Calculated properties

CaNi2Si2 [I4/mmm, #139]
functional: DFT-PBEsol
density of electronic states g(E) within roughly 0.2 eV on either side of the Fermi level: 0.580 states/eV per atom
isotropically averaged Drude plasma energy: 5.425 eV
free-carrier plasma energy in the ab plane: 5.436 eV
ω_p ∥ c: 5.402 eV
⟨ρλ⟩ (orientational average): 9.419 10⁻¹⁶ Ω m²
in-plane ρλ product: 8.735 10⁻¹⁶ Ω m²

Y4Sc2InGaN8 [Cm, #8], -1.2% (001) biaxial strain
functional: DFT-PBEsol
hole effective mass (harmonic mean over directions): 0.599 mₑ
strain energy E_s: 4.689 meV per atom
mean in-plane stress σ_∥ (positive = tensile): -4.808 GPa

Ge2Si3 [C2/m, #12]
functional: PET-OMat-S (machine-learned potential)
heat of formation: 0.01 eV per atom

aluminum antimonide [F-43m, #216], P = 6 GPa
functional: PET-OMAD-S (machine-learned potential)
cell volume per atom: 26.5 Å3/atom
measured: AlSb (F-43m) at ambient pressure: volume 28.86 Å³/atom (diffraction)